{"compound": "FeSi-type RuSi", "lab value": "band gap = 0.26 eV (electrical transport)", "method": "HSE06", "computed least direct gap [eV]": 0.83}
{"compound": "LiCm(CN2)2", "space_group": "P2_1/m", "method": "HSE06", "computed least direct gap [eV]": 4.46, "computed band gap with spin-orbit coupling [eV]": 4.18}
{"compound": "natroxalate (C2Na2O4)", "method": "r2SCAN+rVV10", "computed least direct gap [eV]": 3.82}
{"compound": "Cs3DyS6Tb2", "space_group": "C2/m", "method": "HSE06", "remark": "4f levels left out", "computed least direct gap [eV]": 3.33}
{"compound": "P2Se6Zn2", "space_group": "R-3", "method": "GW (G0W0@r2SCAN)", "computed least direct gap [eV]": 2.72, "quasiparticle weight at valence top": 0.77, "quasiparticle weight at conduction bottom": 0.79, "computed band gap with spin-orbit coupling [eV]": 2.45, "computed least direct gap with spin-orbit coupling [eV]": 2.63}
{"compound": "CaIn4O8Sr", "space_group": "R3m", "method": "HSE06", "computed least direct gap [eV]": 2.24, "computed band gap with spin-orbit coupling [eV]": 2.22}
{"compound": "B3InO6", "space_group": "C2", "method": "HSE06", "computed least direct gap [eV]": 5.59, "computed band gap with spin-orbit coupling [eV]": 5.28}
{"compound": "C21H14F2O2", "space_group": "P-1", "method": "HSE06", "computed least direct gap [eV]": 3.15, "computed band gap with spin-orbit coupling [eV]": 3.09}
{"compound": "C6H6BrN5", "space_group": "P21", "method": "HSE06", "computed least direct gap [eV]": 3.33, "computed band gap with spin-orbit coupling [eV]": 3.19}
{"compound": "RbTl4Br2Cl3", "space_group": "Immm", "method": "HSE06", "computed least direct gap [eV]": 3.31, "computed band gap with spin-orbit coupling [eV]": 3.06, "computed least direct gap with spin-orbit coupling [eV]": 3.06}
{"compound": "BaF4Sr", "space_group": "R-3m", "method": "HSE06", "computed least direct gap [eV]": 8.77, "computed band gap with spin-orbit coupling [eV]": 8.69}
{"compound": "AuF9K3Li2", "space_group": "C2/m", "method": "HSE06", "computed least direct gap [eV]": 2.07, "computed band gap with spin-orbit coupling [eV]": 2.00}